First-principles data

[r2SCAN meta-GGA] potassium calcium niobate [P2₁/m]: atomic volume = 14 Å³/atom; vs expt.: volume = 13.85 Å³/atom (diffraction)
[r2SCAN meta-GGA] La2Co2In [Cmmm]: 5s-projected electron count per In site in the occupied bands = 1.3, band center ε_5s − EF of occupied In states = -5.32 eV, 5p-projected electron count per In site in the occupied bands = 2.1, band center ε_5p − EF of occupied In states = -1.50 eV
[r²SCAN+rVV10] amorphous Sb40Se52Te8 (remark: a learned potential made the glass): electronic dielectric constant εel = 11.5, static dielectric constant = 31.1
[r2SCAN meta-GGA] La₂Ag₂O₂TeSe [P4mm] (remark: signs depend on the cell's orientation): piezoelectric charge coefficient d15 = 2.6 pC/N, piezoelectric charge coefficient d31 = -0.4 pC/N, piezoelectric charge coefficient d33 = 1.6 pC/N
[SCAN0] RbPCl₃F [P1], constrained to the RbAsCl₃F lattice: calculated electronic band gap = 5.8 eV
[r2SCAN meta-GGA] LiNbO3 [Pnma]: C11 = 223 GPa, C12 = 32.6 GPa, C13 = 68.4 GPa, C22 = 350 GPa, C23 = 15.8 GPa, C33 = 242 GPa
[r²SCAN+SOC] ordered In₀.₅Al₀.₅P₀.₂₅Sb₀.₇₅ [P4̄m2]: formation energy per atom = -0.3 eV per atom
[HSE06 hybrid DFT] BiGe₂Te₄ [Cmcm]: calculated electronic band gap = 0.0 eV
[r2SCAN meta-GGA] BaTaAsO₆ [P312]: highest polar LO phonon frequency = 705 cm^-1
[HSE06 hybrid DFT] Zn₂PuBr₈ [C2/m]: calculated electronic band gap = 1.1 eV
[r2SCAN meta-GGA] Cs₂KF₃ [Immm]: convex hull distance ΔE_hull = 24 meV/atom, E_coh per atom = 3.66 eV per atom, ρ_calc = 4.11 g cm⁻³
[GGA-PBEsol] ZrCoBi [F-43m]: calculated direct band gap = 1.737 eV
[r²SCAN-L] NaLaIn₂I₆ [R3], uniaxial strain ∥ [0001]: -4.5%: calculated direct band gap = 2.625 eV
[r2SCAN meta-GGA] Ba₂Pd₅Ge₄ [Cmce]: ε2^inter(3 eV) = 9.4, ε2^inter(5 eV) = 6.2
[r²SCAN shifted to the HSE06 gap + SOC] RbTlBeCl₄ [P2₁/m]: refractive index n (λ → ∞) = 1.79, clamped-ion dielectric permittivity ε(∞) = 3.19, index of refraction at 589 nm = 1.82, static electronic birefringence = 0.017, Δn(589 nm) = 0.021, V-number = 32
[r2SCAN meta-GGA] TaTi₇Si₇Ge [Pm]: DOS near EF (about ±0.4 eV) = 0.533 states/eV per atom